| crystal | symmetry | system | theory | volume [Å^3/atom] | experiment |
|---|---|---|---|---|---|
| rhombohedral Cr3CoNa3Se8 | R-3m | - | DFT (r2SCAN) | 21.3 | - |
| K2AgVS4 | Fddd | - | r2SCAN+rVV10 | 25.3 | volume = 26.18 Å³/atom (diffraction) |
| trigonal SnGeC | P3m1 | - | DFT-PBEsol | 18.9 | - |
| rhombohedral Mo2TaTe4Se2 | R3m | - | r2SCAN+rVV10 | 24.5 | - |
| Sr3Ti2ZrO9 | P-3m1 | - | hybrid DFT (HSE06) | 12.6 | - |
| C16H16N4OS | P-1 | - | r2SCAN+rVV10 | 9.8 | - |
| orthorhombic Ga2In4O9 | Cmcm | - | DFT (r2SCAN) | 12.1 | - |
| monoclinic TiPbAs2O8 | C2/m | (010) biaxial strain, ε = +4.5% | hybrid DFT (HSE06) | 15.3 | - |
| trigonal BiCdBaH | P3m1 | - | r2SCAN-L | 27.4 | - |
| orthorhombic Zn3Mg8Ba3 | Immm | - | DFT (r2SCAN) | 29.1 | - |
| NiRh3Ge | Cmcm | - | DFT (r2SCAN) | 13.1 | - |
| tetragonal Sn2InAu3 | I4/mmm | - | DFT (r2SCAN) | 23.0 | - |